{"formula": "stannite-type Cu2ZnSiTe4", "case": "ε_[110] = -1.5%, uniaxial", "xc": "B3LYP", "mean atomic volume [A^3/atom]": 28.2}
{"formula": "Y2Au4AlSi3", "sg": "P-4m2", "xc": "r²SCAN", "mean atomic volume [A^3/atom]": 18.6}
{"formula": "C12H10O12Pb3", "sg": "C2/c", "xc": "r²SCAN+rVV10", "mean atomic volume [A^3/atom]": 10.3}
{"formula": "hexagonal MnCoGe", "sg": "P63/mmc", "case": "(10-10) plane strained biaxially by +0.8%", "xc": "PET-OMat-S (machine-learned potential)", "mean atomic volume [A^3/atom]": 12.4}
{"formula": "MgTi2C", "sg": "P63/mmc", "xc": "r²SCAN", "mean atomic volume [A^3/atom]": 15.5}
{"formula": "Ga3NAs2", "sg": "P3m1", "case": "+1.2% biaxial strain in the (10-10) plane", "xc": "HSE06", "mean atomic volume [A^3/atom]": 19.1}
{"formula": "GdV0.25Al0.75O3", "sg": "Pnma", "case": "random alloy", "xc": "r²SCAN+U", "mean atomic volume [A^3/atom]": 10.7}
{"formula": "Li3NbO4", "sg": "I4/mmm", "xc": "GGA-PBEsol", "mean atomic volume [A^3/atom]": 8.8, "experimental value": "Li3NbO4 (C2/m): volume = 9.39 Å³/atom (20 K, diffraction)"}
{"formula": "V5S4", "sg": "I4/m", "xc": "r²SCAN", "mean atomic volume [A^3/atom]": 14.0, "experimental value": "volume = 14.47 Å³/atom (diffraction)"}
{"formula": "La2Pd5Zn5", "sg": "Pmmm", "xc": "r²SCAN", "mean atomic volume [A^3/atom]": 18.1}
{"formula": "TiMn2Fe5", "sg": "I4/mmm", "case": "(001) plane strained biaxially by +3%", "xc": "r²SCAN", "remark": "doubtful", "mean atomic volume [A^3/atom]": 13.4}
{"formula": "Li2RaPbSe4", "sg": "I-42m", "xc": "HSE06", "mean atomic volume [A^3/atom]": 28.7}
{"formula": "Mg2GeSe4", "sg": "Pnma", "xc": "PBE+D3", "mean atomic volume [A^3/atom]": 23.4}
{"formula": "Nb31C32", "sg": "Pm-3m", "xc": "GGA-PBEsol", "mean atomic volume [A^3/atom]": 11.1}
{"formula": "Ga2Te5", "sg": "I4/m", "xc": "r²SCAN", "mean atomic volume [A^3/atom]": 32.8}
{"formula": "Pd7Au2", "sg": "P-31m", "xc": "EAM (force field)", "mean atomic volume [A^3/atom]": 15.2}